Computed values

formula  symmetry  case  theory  calculated band gap [eV]  measured
rhombohedral KIn2NpI6  R3  -  r²SCAN+rVV10  1.76  -
rock-salt ScN  Fm-3m  -  BEEF-vdW  0.09  band gap 0.9 eV
Te3As4  R-3m  +2.4% biaxial strain in the (0001) plane, other dimensions held  HSE06+D3(BJ)  0.00  -
orthorhombic Au5Zn3  Immm  -  r2SCAN  0.00  -
rhombohedral KCmTe2  R-3m  -  HSE06  1.98  -
cubic Hf3N4  -  biaxially strained by +3% in the (110) plane  QSGW  2.03  unstrained Hf3N4 (I-43d): band gap 1.8 eV (at an unstated temperature, by x-ray absorption and emission)
trigonal NaTlOsF6  P312  -  HSE06  2.24  -
tetragonal NaZnAs  P4/nmm  -  r2SCAN  0.94  -
monoclinic Hf2TiN2  C2/m  -  r2SCAN  0.00  -
MoCl3  Pm-3m  at 1 GPa  WC  0.00  -
Hg2PdPuO6  C2/m  -  r2SCAN  0.99  -
triclinic Fe2RuPdP4  P-1  -  r²SCAN+rVV10  0.00  -